orthorhombic PbNi(SeO3)2 [No. 36] by PBE => density ρ 5.72 g/cm³, ΔE vs. competing phases 22 meV atom⁻¹, atomization energy per atom 4.05 eV atom⁻¹ [expt.: PbNi(SeO3)2 (α, orthorhombic): density = 6.337 g/cm³ (single crystal, calculated from X-ray cell)]
hexagonal BSe [No. 194] by r2SCAN => density ρ 4.35 g/cm³, atomization energy per atom 4.56 eV atom⁻¹
hexagonal Nb4SnB4S [No. 187] by PBE => density ρ 7.36 g/cm³, ΔE vs. competing phases 83 meV atom⁻¹, atomization energy per atom 6.61 eV atom⁻¹, electronic density of states at the Fermi level N(E_F) 0.50 per eV per atom
rhombohedral MgS [No. 160] by r2SCAN => density ρ 2.39 g/cm³, ΔE vs. competing phases 181 meV atom⁻¹, atomization energy per atom 3.83 eV atom⁻¹ [expt.: MgS (Fm-3m): cohesive energy = 4 eV per atom (from formation heats); MgS (cubic, Fm-3m): density = 2.68 g/cm³ (298 K)]
hexagonal TbHf2B6 [No. 191] by PBE => density ρ 10.04 g/cm³, ΔE vs. competing phases 31 meV atom⁻¹, electronic density of states at the Fermi level N(E_F) 0.17 per eV per atom
Ca2AuAs [Fm-3m] by PBE => density ρ 6.08 g/cm³, ΔE vs. competing phases 23 meV atom⁻¹, atomization energy per atom 3.44 eV atom⁻¹
orthorhombic ZrTcSi [No. 62] by r2SCAN => density ρ 7.42 g/cm³, ΔE vs. competing phases 144 meV atom⁻¹, atomization energy per atom 6.34 eV atom⁻¹, electronic density of states at the Fermi level N(E_F) 0.58 per eV per atom
hexagonal YNb4Fe8 [No. 191] by r2SCAN => density ρ 7.85 g/cm³, ΔE vs. competing phases 16 meV atom⁻¹, atomization energy per atom 5.18 eV atom⁻¹, electronic density of states at the Fermi level N(E_F) 0.67 per eV per atom
monoclinic PbHgBr4 [No. 12] by optB86b-vdW => density ρ 6.20 g/cm³, ΔE vs. competing phases 36 meV atom⁻¹
monoclinic Pb2SiO4 [No. 5] by r2SCAN => density ρ 5.98 g/cm³, ΔE vs. competing phases 55 meV atom⁻¹ [expt.: Pb2SiO4 (monoclinic): density = 7.6 g/cm³ (298 K)]
hcp Sc by PBEsol => density ρ 3.157 g/cm³, average distance from each atom to its closest neighbor 3.168 angstrom, a-axis length 3.279 angstrom, c-axis lattice parameter 5.079 angstrom, average of the 12 shortest interatomic distances from the Sc site 3.223 angstrom [expt.: density = 2992 kg/m³ (hexagonal), a = 3.31 Å (hexagonal)]
monoclinic Al2(CN2)3 [No. 12] by r2SCAN+D4 => density ρ 2.51 g/cm³, ΔE vs. competing phases 90 meV atom⁻¹
monoclinic Na9(N3)Cl8 [No. 12] by r2SCAN => density ρ 2.13 g/cm³, ΔE vs. competing phases 27 meV atom⁻¹, atomization energy per atom 3.40 eV atom⁻¹
hexagonal AgBr [No. 194] by r2SCAN => density ρ 6.39 g/cm³, ΔE vs. competing phases -50 meV atom⁻¹, atomization energy per atom 2.55 eV atom⁻¹ [expt.: AgBr (Fm-3m): cohesive energy = 119 kcal/mol; AgBr (bromyrite, Fm-3m): density = 6.473 g/cm³ (298 K)]
tetragonal V2Re3B3 [No. 108] by r2SCAN => density ρ 13.39 g/cm³, ΔE vs. competing phases 107 meV atom⁻¹, atomization energy per atom 6.78 eV atom⁻¹, electronic density of states at the Fermi level N(E_F) 0.55 per eV per atom
orthorhombic UO2Cl [No. 65] by r2SCAN+rVV10 => density ρ 5.47 g/cm³, ΔE vs. competing phases 78 meV atom⁻¹, atomization energy per atom 6.27 eV atom⁻¹
kalicinite (KHCO3) by r2SCAN+rVV10 => density ρ 2.28 g/cm³, ΔE vs. competing phases -61 meV atom⁻¹, atomization energy per atom 4.92 eV atom⁻¹ [expt.: density = 2.2 g/cm³]
tetragonal TmBi2O4I [No. 123] by r2SCAN+rVV10 => density ρ 9.01 g/cm³, ΔE vs. competing phases -48 meV atom⁻¹
natisite-type Li2VSiO5 by PBE => density ρ 3.02 g/cm³, ΔE vs. competing phases 118 meV atom⁻¹, atomization energy per atom 5.58 eV atom⁻¹
cubic V3Si by PBEsol => density ρ 5.970 g/cm³, average distance from each atom to its closest neighbor 2.394 angstrom, a-axis length 4.652 angstrom, average of the 12 shortest interatomic distances from the Si site 2.600 angstrom [expt.: density = 5.7 g/cm³ (A15), a = 4.706 Å (diffraction)]
orthorhombic Mn2CrCl6 [No. 58] by r2SCAN+U => density ρ 3.04 g/cm³, ΔE vs. competing phases 27 meV atom⁻¹
Sr2MgMoO6 [I4/m] by r2SCAN => density ρ 5.29 g/cm³, ΔE vs. competing phases -45 meV atom⁻¹, atomization energy per atom 5.70 eV atom⁻¹
orthorhombic Cs2ZrSe3 [No. 63] by r2SCAN => density ρ 4.32 g/cm³, atomization energy per atom 4.08 eV atom⁻¹
monoclinic BaAg2CuTe3 [No. 12] by PBEsol => density ρ 7.32 g/cm³, electronic density of states at the Fermi level N(E_F) 0.09 per eV per atom
tetragonal Cs2FeF6 [No. 139] by PBE => density ρ 3.74 g/cm³, ΔE vs. competing phases 15 meV atom⁻¹, atomization energy per atom 3.94 eV atom⁻¹
orthorhombic ZrCrB4 [No. 65] by PBE => density ρ 5.71 g/cm³, ΔE vs. competing phases 5 meV atom⁻¹, atomization energy per atom 6.60 eV atom⁻¹, electronic density of states at the Fermi level N(E_F) 0.29 per eV per atom
cubic DyPt4Pb [No. 216] by r2SCAN => density ρ 17.08 g/cm³, ΔE vs. competing phases 77 meV atom⁻¹, electronic density of states at the Fermi level N(E_F) 0.64 per eV per atom
rhombohedral Mn2V3O8 [No. 166] by r2SCAN => density ρ 4.50 g/cm³, ΔE vs. competing phases 94 meV atom⁻¹, atomization energy per atom 5.69 eV atom⁻¹
tetragonal BaSr2BN3 [No. 123] by r2SCAN => density ρ 4.54 g/cm³, ΔE vs. competing phases 61 meV atom⁻¹, atomization energy per atom 4.75 eV atom⁻¹
hexagonal CuRhO2 [No. 194] by r2SCAN => density ρ 7.04 g/cm³, atomization energy per atom 4.56 eV atom⁻¹
Cs2CaSnO4 [Pnma] by r2SCAN => density ρ 4.65 g/cm³, ΔE vs. competing phases 46 meV atom⁻¹, atomization energy per atom 4.33 eV atom⁻¹
LuBiS3 [R3c] by r2SCAN+D4 => density ρ 6.31 g/cm³, ΔE vs. competing phases 32 meV atom⁻¹